hexagonal K₆MgS₄ in P6₃mc was studied in r2SCAN+rVV10, where its formation energy equals -1.42 eV/atom.

Within optB86b-vdW, monoclinic Ba₆SbB₃S₁₂ in P2₁/c is found to have a formation energy of -1.53 eV/atom.

SrHfGe2O7 in C2 was studied in r²SCAN, where its formation energy equals -2.68 eV/atom.

Within SevenNet-0 (machine-learned potential), NaDyO2 in R-3m is found to have a formation energy of -2.84 eV/atom.

Within r²SCAN, orthorhombic LaAuGa₂ in Cmcm is found to have a formation energy of -0.74 eV/atom.

hexagonal Ti₂Mo₂CN₃ in P6₃/mmc was studied in r²SCAN, where its formation energy equals -1.13 eV/atom.

triclinic SrCo₂(PO₄)₂ in P1̄ was studied in r2SCAN+U, where its formation energy equals -2.45 eV/atom.

magnesite (magnesium carbonate) was studied in GGA-PBEsol, where its formation energy equals -2.12 eV/atom. As measured, it has a formation enthalpy of -1112 kJ/mol (298.15 K, aqueous solubility measurements).

orthorhombic Sc₃Fe₄Ge₄ in Immm was studied in r²SCAN, where its formation energy equals -0.49 eV/atom.

Ba3Mo2O9 in R-3c was studied in r²SCAN, where its formation energy equals -2.79 eV/atom.

Within r²SCAN, monoclinic Ga₄O₅ in Pc is found to have a formation energy of -1.91 eV/atom.

YSc2Ir3 in P4/mmm was studied in r²SCAN, where its formation energy equals -1.01 eV/atom.

Within r²SCAN, C-type lanthana is found to have a formation energy of -3.68 eV/atom. Experimentally, La2O3 (A-type, P-3m1) has a formation enthalpy of -1793.7 kJ/mol (298 K).

Within HSE, SrCuGe in P63/mmc is found to have a formation energy of -0.41 eV/atom.

rhombohedral InAl₂C in R3̄m was studied in HSE (remark: doubtful: it includes the strain energy of another functional's geometry), where its formation energy equals -0.01 eV/atom.

Au(NO2)(NO3)4 in P21/c was studied in r2SCAN+rVV10, where its formation energy equals -0.24 eV/atom.

Within rev-vdW-DF2, monoclinic MoWReS₅Te in Cm (remark: doubtful: it includes the strain energy of another functional's geometry) is found to have a formation energy of -0.68 eV/atom.

Gd5Mg3 in P4/mmm was studied in r²SCAN, where its formation energy equals -0.07 eV/atom.

CaMgInSn in Pmmm was studied in r²SCAN, where its formation energy equals -0.42 eV/atom.

Within r²SCAN, monoclinic Na₃AlS₃ in P2₁/c is found to have a formation energy of -1.40 eV/atom.

monoclinic KZrNO₅ in C2/c was studied in SevenNet-l3i5 (machine-learned potential), where its formation energy equals -1.44 eV/atom.

Within r²SCAN, monoclinic KYb(BH₄)₄ in C2/c is found to have a formation energy of -0.31 eV/atom.

Within r²SCAN, Sr2Cu6Sb5 in I4/mmm is found to have a formation energy of -0.33 eV/atom.

Within r2SCAN+rVV10, triclinic C₁₆H₁₃NO₇Zn in P1̄ is found to have a formation energy of -0.46 eV/atom.